Calculated properties

Q: What does r²SCAN give for the Ta-Nb-Mo compound TaNb2Mo (I4/mmm, No. 139)?
A: The calculated VBM–CBM gap is 0.00 eV.

Task: estimate the r²SCAN+D3(BJ) result for V3Zn6Al2Ga (C2/m) (at 8 GPa).
Answer: calculated VBM–CBM gap 0.00 eV

Task: estimate the LDA result for SrCd2C3N6 (C2/m, No. 12).
Answer: calculated VBM–CBM gap 2.55 eV

Task: estimate the PBE0 result for frankdicksonite (BaF2) (-3% biaxial strain in the (001) plane).
Answer: calculated VBM–CBM gap 9.70 eV
Experiment gives unstrained BaF2 (Fm-3m) a band gap of 10.5 eV.

Q: What does HSE06 give for MgB2O4 (Pbcn)?
A: The calculated VBM–CBM gap is 7.04 eV.

Task: estimate the HSE06 result for La4PtTe2S (P2/m, No. 10).
Answer: calculated VBM–CBM gap 0.00 eV

Task: estimate the HSE06 result for KCuTe (potassium copper telluride) (P-6m2, No. 187).
Answer: calculated VBM–CBM gap 1.62 eV

Task: estimate the HSE06 result for Hf2ZrN4 (hafnium zirconium nitride) (Pnma, No. 62).
Answer: calculated VBM–CBM gap 0.60 eV

Task: estimate the r²SCAN result for the Mo-Ni-Al compound MoNi15Al4 (P4/mmm, No. 123).
Answer: calculated VBM–CBM gap 0.00 eV

Q: What does HSE06 give for wilhelmkleinite (ZnFe2(AsO4)2(OH)2)?
A: The calculated VBM–CBM gap is 4.15 eV.

Q: What does N12 give for Ga2BN2P (Imm2, No. 44) (+2% uniaxial strain along [001], other dimensions held)?
A: The calculated VBM–CBM gap is 1.31 eV.

Task: estimate the r²SCAN+U+rVV10 result for Tl2WBr6 (I4/m).
Answer: calculated VBM–CBM gap 1.33 eV

Task: estimate the r²SCAN+D3(BJ) result for CCl3F3Sn (C2/m).
Answer: calculated VBM–CBM gap 4.29 eV

Task: estimate the r²SCAN result for the Y-Ru-Zn compound YRu2Zn3 (P6/mmm, No. 191).
Answer: calculated VBM–CBM gap 0.00 eV

Task: estimate the r²SCAN result for the La-Ag-Zn compound La6Ag2Zn (P-3m1, No. 164).
Answer: calculated VBM–CBM gap 0.00 eV

Q: What does r²SCAN give for C14 Laves phase ErRe2 (remark: 4f levels left out)?
A: The calculated VBM–CBM gap is 0.00 eV.

Task: estimate the HSE06 result for SnGe2O6 (P42/mnm, No. 136).
Answer: calculated VBM–CBM gap 3.21 eV

Task: estimate the G0W0@PBE result for B1 CsF (on the r2SCAN structure).
Answer: calculated VBM–CBM gap 8.82 eV
In the lab, CsF (Fm-3m) shows a band gap of 10.0 eV.

Task: estimate the HSE06 result for Rb2FeO4 (rubidium iron oxide) (Pnma, No. 62).
Answer: calculated VBM–CBM gap 3.57 eV

Task: estimate the HSE06 result for CsScTe2 (cesium scandium telluride) (P63/mmc, No. 194) (on the lattice of RbScTe2).
Answer: calculated VBM–CBM gap 1.63 eV

Q: What does HSE06 give for Ga2AlCrS6 (gallium aluminum chromium sulfide) (C2/c, No. 15)?
A: The calculated VBM–CBM gap is 2.29 eV.

Task: estimate the GW (G0W0@HSE06) result for KInCl3 (potassium indium chloride) (R3, No. 146) (-0.5% biaxial strain in the (0001) plane).
Answer: calculated VBM–CBM gap 4.50 eV

Q: What does HSE06 give for In2Te5 (C2/m)?
A: The calculated VBM–CBM gap is 1.10 eV.

Q: What does HSE06 give for Zr6GeSb2 (10-10) (P-62m, No. 189) (19.5 Å film)?
A: The calculated VBM–CBM gap is 0.00 eV.